Computed values

Task: estimate the r2SCAN with HSE06 band edges result for Li_Ca in B2 Ba2 Ca1 O6 in C2/m, monoclinic (remark: further charges may be stable).
Answer: number of unpaired spins in charge state 0 1 and number of unpaired spins in charge state -1 0.00

Task: estimate the SCAN+rVV10 result for Cd2 Hg1 S1 Te2 in Cm, monoclinic (remark: doubtful: the gap is so narrow that the bands may be inverted).
Answer: conduction-band effective mass 0.04 m_e

Task: estimate the HSE06 with spin-orbit coupling where it matters, averaged at 300 K, over all directions result for chalcopyrite BeSiAs2 in I-42d.
Answer: avg. m_h* at the HSE06 level 0.38 m_e

Q: What does r2SCAN0 give for elpasolite Cs2NaInF6?
A: The volume per atom is 17.3 Å3/atom.
Experiment gives it a volume of 17.65 Å³/atom (diffraction).